First-principles data

MgNi$_4$Rh (space group F$\bar{4}$3m) by r2SCAN -> E$_{form}$ 0.0 eV per atom
triclinic C6H4AgN5 (space group P-1, triclinic) by r²SCAN+rVV10 -> effective mass of electrons in the layer plane 6.6 m_0, m*$_{DOS}$ (electrons) 7.4 m_0, effective conduction band density of states (300 K) 5.1e+20 cm^-3, energy separation to the next conduction band 0.07 eV, hole effective mass m$_h$* 4.9 m_0, intralayer hole effective mass 3.7 m_0
Ag$_8$Te (space group I4/mmm) by r2SCAN -> shear elastic modulus 22.1 GPa, Young's modulus E 61.2 GPa, Poisson's ratio ν 0.38, volumetric mass density 9.84 g/cm^3, bulk modulus −V(∂P/∂V) 88.6 GPa, Ranganathan–Ostoja-Starzewski anisotropy index 0.53
TlHgI (space group P4/nmm) by HSE06 -> computed E$_g$ (direct) 1.56 eV, computed E$_g$^SOC 0.34 eV, computed direct gap E$_g$,dir with spin-orbit coupling included 1.35 eV
CaLa2TiO6 (space group R-3) by r2SCAN -> m*$_{DOS}$ (electrons) 6.2 m_0, effective conduction band density of states (300 K) 3.9e+20 cm^-3, energy separation to the next conduction band 0.18 eV, hole effective mass m$_h$* 2.0 m_0, effective hole mass for density of states calculations 4.9 m_0, valence-band effective DOS at room temperature 2.7e+20 cm^-3
NiCu4 (space group I4/mmm), (101) surface, 9.9 Å film by PBEsol -> workfunction 4.7 eV
Bi$_6$MnSe$_{10}$ (space group R$\bar{3}$m), (0001) face, outermost layer Se, subsurface Bi, Se, Bi, Se, Se, Bi and Se by r²SCAN+rVV10 -> local magnetic moment of the topmost Mn atoms 4.46 μ_B
Rb$_3$Mn$_2$Cl$_9$ (space group C2/c) by r²SCAN+U+rVV10 -> net spin moment 0.0 Bohr magnetons per atom
BeWN$_2$ (space group P6$_3$mc), (20$\bar{2}$1) face by r2SCAN (remark: may be polar) -> surface energy 2.6 J/m2
Sr$_7$GeN$_6$ (space group Pbcn), point defect V$_{\mathrm{Ge}}$ by r²SCAN with HSE06 band edges -> E$_{ZPL}$ (electron capture, initial charge +2) 1.17 eV, lattice reorganization energy λ (e⁻ capture, initial q = +2) 1.05 eV
Mg$_4$BiAsN$_6$ (space group Cm), in the Mg$_4$BiSbN$_6$ lattice by PBEsol (remark: without LO-TO splitting) -> highest phonon wavenumber at q = 0 (without LO–TO splitting) 720 cm^-1
Sr$_2$LaBiAlO$_4$ (space group P4/nmm) by r2SCAN -> volumetric mass density 6.33 g/cm^3, energy relative to competing phases 50 meV atom⁻¹, cohesive energy of the solid 5.61 eV per atom, density of states at the Fermi energy 0.07 per eV per atom
monoclinic CrMnYO5 (space group P21/c, monoclinic) by r²SCAN+U shifted to the HSE06 gap -> long-wavelength refractive index 2.53, electronic dielectric constant 6.38, real part of the complex refractive index at 589 nm 2.79, long-wavelength Δn 0.321, birefringence at 589 nm 0.908, absorption threshold for vertical transitions at α = 1 μm⁻¹ 1.74 eV
C$_{10}$H$_{14}$CuIS$_2$ (space group C2/m), hole carriers by HSE06 with spin–orbit coupling (remark: The holes are so heavy that they may hop rather than move in bands, which the calculation assumes) -> S at carrier concentration 1e+18 cm⁻³ and T = 300 K 702 uV/K, S at carrier concentration 1e+19 cm⁻³ and T = 300 K 503 uV/K, S at carrier concentration 1e+20 cm⁻³ and T = 300 K 303 uV/K, S at carrier concentration 1e+21 cm⁻³ and T = 300 K 84 uV/K
Mg$_3$Te$_2$S (space group Cc), +1.5% biaxial strain parallel to (001), zero out-of-plane strain by r2SCAN (remark: without LO-TO splitting) -> highest phonon wavenumber at q = 0 (without LO–TO splitting) 301 cm^-1
LaRhCu (space group P-6m2) by r2SCAN -> unscreened Drude plasma energy 3.66 eV, minimum unscreened plasma energy over polarizations 3.08 eV, lowest-energy plasmon 9.30 eV, solar absorptivity of the opaque material 44 %, light transmittance τ$_v$ of a 10 nm layer 18 %, hyperbolic bandwidth 0.00 eV
HSQ (space group R$\bar{3}$) by r²SCAN+rVV10 -> electron eff. mass (ab plane) 1.8 m_0, c-axis electron effective mass 0.94 m_0
MgAgZn$_3$ (space group P2$_1$/m) by r2SCAN -> elastic modulus c$_{44}$ 12.7 GPa, elastic modulus c$_{55}$ 24.3 GPa, elastic modulus c$_{66}$ 34.5 GPa, elastic modulus c$_{15}$ -8.6 GPa, elastic modulus c$_{25}$ -9.3 GPa, elastic modulus c$_{35}$ 9.1 GPa
LaAu$_2$GeSi (space group I4mm) by r2SCAN -> imaginary part of the interband dielectric function at 0.5 eV 17, imaginary part of the interband dielectric function at 0.75 eV 27, imaginary part of the interband dielectric function at 1 eV 30, imaginary part of the interband dielectric function at 1.25 eV 23, imaginary part of the interband dielectric function at 1.5 eV 19, imaginary part of the interband dielectric function at 2 eV 19
CaPdAs$_2$ (space group Cmcm) by r2SCAN -> cell volume per atom 21 Å³ per atom
amorphous HfSiO4, Cd on Si's site, mean over sites by r2SCAN (remark: the same calculation in HSE06 failed its lab check; a learned potential made the glass) -> acceptor ionization energy (0/-) 1.48 eV, E(-/2-) - E$_{VBM}$ 1.22 eV, E(0/2-) - E$_{VBM}$ 1.35 eV
γ-TeO2 (space group P212121), -1.2% uniaxial strain along [100] by PBEsol -> lowest zone-center optical phonon frequency (negative if imaginary) 57.76 cm^-1, mean clamped-ion dielectric constant 5.522, n$_{avg}$ (long-wavelength limit, mean over directions) 2.350 [measured: unstrained TeO2 (P41212): refractive index = 2.325 (mean index); unstrained TeO2 (alpha, tetragonal paratellurite, P41212): electronic permittivity = 5.38 (single crystal, along c, 300 K, FT-IR reflectance)]
CoFeSb$_4$O$_{12}$ (space group Cmmm) by r²SCAN+U -> bulk modulus K 198 GPa
BiInS$_3$ (space group Pnma), point defect Mg$_{\mathrm{In}}$ by r²SCAN+rVV10 with HSE06 band edges -> E(+/-) - E$_{VBM}$ 0.51 eV, E$_{CBM}$ - E(+/-) 1.67 eV
C15H12ClF2N3O3 (space group P-1) by r²SCAN+rVV10 -> carbon 2p occupation number per atom 2.5, carbon 2p band centre (filled states only, valence band top at zero) -5.80 eV, hydrogen 1s occupation number per atom 0.7, hydrogen 1s band centre (filled states only, valence band top at zero) -5.66 eV, oxygen 2p occupation number per atom 4.4, oxygen 2p band centre (filled states only, valence band top at zero) -3.99 eV
K$_3$AmSi$_2$O$_7$ (space group Cmcm) by r2SCAN (remark: One compound that might be among its lowest competing phases, KAm9Si6O26 (structure by analogy, space group P3, with 42 atoms in its primitive cell), went uncalculated, so the energy above the hull may be too low) -> E_above_hull 6 meV atom⁻¹
tetragonal Au2TbSi2 (space group I4/mmm, tetragonal) by r2SCAN -> shear elastic modulus 50.4 GPa, Young's modulus E 134 GPa, Poisson's ratio ν 0.33, volumetric mass density 11 g/cm^3, bulk modulus −V(∂P/∂V) 127 GPa, Ranganathan–Ostoja-Starzewski anisotropy index 0.58
yttrium borate (space group Pnma) by HSE06 -> computed energy gap 6.7 eV
orthorhombic ruthenium diboride, at T = 300 K by r2SCAN -> median phonon mean free path for heat conduction 76 nm, median group speed of heat-conducting phonon modes 3.8 km/s, thermal-conductivity-weighted median phonon lifetime 20 ps
Mg3Zr2TiN6 (space group C2/m), electrons by r²SCAN with spin–orbit coupling (remark: The undoped crystal's own electrons and holes change the coefficient by 10 μV/K or more up to 10¹⁸ per cm³ at 900 K, and the second set's often at heavier doping and lower temperature too. Those values hang on the gap, and on giving electrons and holes the same relaxation time. r2SCAN usually makes a gap too narrow. HSE06 gives these bands a gap of 1.72 eV) -> S at carrier concentration 1e+18 cm⁻³ and T = 600 K -604 uV/K, S at carrier concentration 1e+19 cm⁻³ and T = 600 K -407 uV/K, S at carrier concentration 1e+20 cm⁻³ and T = 600 K -220 uV/K, S at carrier concentration 1e+21 cm⁻³ and T = 600 K -74 uV/K
Sr$_4$GaNbO$_8$ (space group P2$_1$/c) by r2SCAN -> E_above_hull 0.0 meV atom⁻¹, cohesive energy of the solid 5.79 eV per atom, volumetric mass density 5.13 g/cm^3
Ag2GeS3 (space group Imm2) by r2SCAN -> a-axis electron effective mass 0.086 m_0, conduction-band effective mass along b 0.23 m_0, c-axis electron effective mass 0.25 m_0